Simulation summary

Calculations on Mg4Pd15Sn in P4/mmm with r2SCAN yield a reflectance dip wavelength of 620 nm and a reflectance R(λ_dip) of 59 %. With r2SCAN with HSE06 band edges, we obtain for Si on As's site in CaMg(AsO4)F in C2/c (in the growth that favours it most) (remark: further charges may be stable) an E_form (E_F at midgap) of 0.28 eV. With r2SCAN+rVV10, we obtain for NaTcCl4 in P-1 an electric field gradient (EFG) V_zz at sodium nuclei of -0.22 ×10²¹ V/m², an EFG asymmetry parameter η at the Na site of 0.97, an absolute value of the nuclear quadrupole coupling constant of sodium of 0.545 MHz, a highest zero-field quadrupole resonance frequency of the Na nuclei of 0.313 MHz, an electric field gradient (EFG) V_zz at technetium nuclei of 22.9 ×10²¹ V/m² and an EFG asymmetry parameter η at the Tc site of 0.03. With r2SCAN, we obtain for BaScSi in P4/nmm a R(450 nm) of 42 %, a R(550 nm) of 44 %, a R(633 nm) of 43 % and a R(650 nm) of 41 %. With r2SCAN+rVV10, we obtain for BeGaPSe in R3m a ΔH_f of -0.68 eV atom⁻¹. Calculations on the sodium vacancy in KLaNaNbO5 in P4/nmm with DD-RSH-CAM yield a (3+/2+) charge transition level above the VBM of 2.09 eV and a (3+/2+) charge transition level below the CBM of 4.67 eV. With r2SCAN, we obtain for Sc4Sb2AsSe in P2/m an unscreened Drude plasma energy of 3.54 eV, a minimum principal-axis bare plasma energy ħω_p,min of 3.41 eV, a lowest plasmon energy of 16.62 eV, a total solar absorptance of an opaque surface of 59 %, a luminous transmittance of a 10 nm thick film of 37 % and a width of the photon-energy range with hyperbolic dispersion of 0.00 eV. Calculations on Cs4Hg4K3RbTe4 in P222 with MACE-MPA-0 (machine-learned potential) yield a ΔH_f of -0.77 eV atom⁻¹. Calculations on Al3Sc3Si2Zn in P-62m with r2SCAN yield a bulk resistivity at room temperature of 40.2 μΩ cm. Calculations on As3BiCd2Ge2 in C2 with PET-MAD-S 1.6 (machine-learned potential) yield a volume of 27.3 Å3/atom. Measurements on IrO2 (P42/mnm) find a volume of 10.68 Å³/atom (diffraction). With revPBE+D3, we obtain for IrO2 in P4_2/mnm a volume of 10.7 Å3/atom. Calculations on the (001) surface of MgO8Zn7 in Cm (terminated by Zn2O2 over MgZnO2 and, on the other side, terminated by Zn2O2 over Zn2O2 and MgZnO2) with r2SCAN yield a surface energy γ̄ (mean of top and bottom surfaces) of 1.13 J/m^2, a filled surface-state level above E_v of 0.40 eV and a tensile surface stress averaged over both faces and all in-plane directions of -1.5 N/m. With r2SCAN+rVV10, we obtain for Rb2Pt3NpS6 in Fmmm an a-axis electron effective mass of 4.6 m_0 and a c-axis electron effective mass of 18 m_0. With r2SCAN, we obtain for PdPtAuSn in F-43m a volume of 16.9 Å3/atom. Calculations on KSnAs in P63mc with HSE06 with spin–orbit coupling yield a relaxation-time-normalized electrical conductivity of the undoped crystal at 600 K of 0.00076 ×10¹⁸ per Ω m s and a relaxation-time-normalized electrical conductivity of the undoped crystal at 900 K of 0.025 ×10¹⁸ per Ω m s. Calculations on Be2HgS4Zn in P-42m (+0.5% biaxial strain in the (001) plane) with HSE06 yield a calculated smallest direct gap of 2.978 eV, an E_strain of 0.305 meV atom⁻¹ and an average in-plane normal stress (+ tensile, − compressive) of 0.534 GPa. Calculations on zirconium incorporated on the indium site in a-In2O3 (mean over sites, Fermi level at the valence band's top, against ω-Zr and tetragonal In) with r2SCAN (remark: the same calculation in HSE06 failed its lab check; a learned potential made the glass) yield a formation energy E^f[X^q] at q = +1 of -6.97 eV. Calculations on Ge2Si3Sn5 in R3m with PET-OMAD-S (machine-learned potential) yield a lowest optical phonon frequency at Γ (imaginary shown as negative) of 26.66 cm⁻¹. With r2SCAN, we obtain for Fe2IrRu3Sn2 in Pn-3m a volume of 14.9 Å3/atom. With G₀W₀@HSE06 with spin-orbit coupling, we obtain for ReSTe in F-43m an E_inv (G0W0, negative for inverted bands) of 1.06 eV and an energy margin of the topological classification (G0W0) of 1.06 eV. With r2SCAN, we obtain for Y3Pt3In2Sn in Amm2 a ħω_p of 3.76 eV, an rms electron group velocity at E_F of 5.01 ×10⁵ m/s, a product of electrical resistivity ρ and carrier mean free path λ of 19.7 ×10⁻¹⁶ Ω m², a lowest plasma frequency ω_p of 2.51 eV, a plasma frequency along the direction where it is highest of 5.27 eV and a resistivity–mean free path product along the best axis of 9.99 ×10⁻¹⁶ Ω m². Calculations on K3Ir2H9 in P63/mmc with r2SCAN yield an E_above_hull of 0.0 meV atom⁻¹, an energy of cohesion of 3.10 eV atom⁻¹, a density of 4.19 g cm⁻³ and a ΔE_f with SOC of -0.400 eV atom⁻¹. With r2SCAN, we obtain for Ag2Mg9Sr3 in Immm a C_abs/V of a small sphere in water (400–700 nm) of 29 μm²/μm³ and a C_abs/V of a small sphere in water (700–1350 nm) of 3.0 μm²/μm³. Calculations on the (10-1) surface of GaGeNi4Si2 in Pm (no spin) with r2SCAN+rVV10 yield a surface energy of 2.09 J/m^2. With r2SCAN with HSE06 band edges, we obtain for a film of crystalline NbTaN2 on amorphous zirconia, interfacial oxygen 4.5 nm⁻² (remark: a learned potential made the glass; doubtful) a p-type barrier height of 3.28 eV. Calculations on OTa6 in C2/m with r2SCAN yield a bulk modulus of 231 GPa. Calculations on InO4P in Pmn2_1 with r2SCAN yield a ΔH_f of -2.23 eV atom⁻¹. Calculations on As2Ge2TaTi in P4mm with r2SCAN yield a ΔH_f of -0.50 eV atom⁻¹. With r2SCAN, we obtain for TaMnIrGa in F-43m a mean net atomic charge of Ta from Bader analysis of 1.35 e, a mean net atomic charge of Mn from Bader analysis of -0.02 e, a mean net atomic charge of Ir from Bader analysis of -1.72 e and a mean net atomic charge of Ga from Bader analysis of 0.39 e. Calculations on CdCu2S2SiTe2 in C2 (at 300 K) with r2SCAN yield a κ_L along a of 3.6 W/m·K, a lattice contribution to the b-axis thermal conductivity of 3.9 W/m·K and a κ_L along c of 3.8 W/m·K. With r2SCAN, we obtain for Hf4AuZnN2 in P-6m2 a ΔH_f of -1.11 eV atom⁻¹. With r2SCAN, we obtain for AgMgSrZn2 in Imm2 a volume of 22.4 Å3/atom.